- cadmoindite (CdIn2S4): LDA average electron effective mass 0.10 m_e [experiment: electron mass = 0.18 m_e]
- monoclinic ZrHfTiGeO8 [Pm]: r2SCAN average electron effective mass 1.70 m_e
- NaInO2 [R-3m], -0.75% uniaxial strain along [0001]: GLLB-SC average electron effective mass 0.38 m_e
- orthorhombic B3N2P [Imm2]: PBE+D3(BJ) average electron effective mass 0.33 m_e
- rosiaite-type SrSb2O6: PBEsol average electron effective mass 0.40 m_e
- beta-Li3Sb, sheared by +5.4% between the [001] and [110] axes: r2SCAN (remark: doubtful: differences from other cells or methods may come from unequal k-meshes, smearings or other settings) average electron effective mass 0.36 m_e
- monoclinic YScTa2O8 [P2]: LDA average electron effective mass 2.51 m_e
- trigonal ordered Ga0.5Al0.5N [P3m1], under biaxial strain of +2% in the (11-20) plane: PBEsol average electron effective mass 0.22 m_e
- zinc blende ZnSe: PBEsol average electron effective mass 0.09 m_e [experiment: electron mass = 0.13 m_e]
- orthorhombic CdSb2 [Pna2_1]: AM05 average electron effective mass 0.11 m_e
- ScInN2 [P4/mmm]: PBEsol average electron effective mass 0.11 m_e
- Cs2AgBiCl6 double perovskite, at 4 GPa: LDA average electron effective mass 0.36 m_e
- zinc-blende BP [F-43m], +2.4% uniaxial strain along [001], other dimensions held: PBEsol average electron effective mass 0.31 m_e [experiment: unstrained BP (zincblende, F-43m): electron mass = 0.67 m_e (300 K)]
- tetragonal GeO2, at 4 GPa: PBE average electron effective mass 0.22 m_e
- tetragonal ordered Ga0.5In0.5N [I-42d]: rev-vdW-DF2 (remark: doubtful: the gap is so narrow that the bands may be inverted) average electron effective mass 0.03 m_e
- AlB2N3 [I-4m2], -1% biaxial strain in the (100) plane: PBEsol (remark: doubtful) average electron effective mass 0.43 m_e
- tetragonal Zn5Te4I2 [P-4m2]: r2SCAN average electron effective mass 0.17 m_e
- cubic ZnO [F-43m]: GLLB-SC average electron effective mass 0.23 m_e [experiment: ZnO (hexagonal (C6v), P63mc): electron mass = 0.28 m_e (single crystal)]
- SrPbSn2O6 [P4/mmm]: PBEsol average electron effective mass 0.23 m_e
- monoclinic YSc2N3 [C2/c]: r2SCAN (remark: doubtful) average electron effective mass 0.23 m_e
- monoclinic ordered Sn0.5Ge2.5N4 [Pm]: MS2 average electron effective mass 0.21 m_e
- trigonal ZrSnS3Se [P3m1], under biaxial strain of +0.75% in the (0001) plane: r2SCAN+D3(BJ) average electron effective mass 0.59 m_e
- InAlP2 [P-4m2], on the lattice of GaAlP2: PBE average electron effective mass 0.34 m_e
- famatinite-type InGa3P4 [I-42m]: PBEsol (remark: doubtful) average electron effective mass 0.11 m_e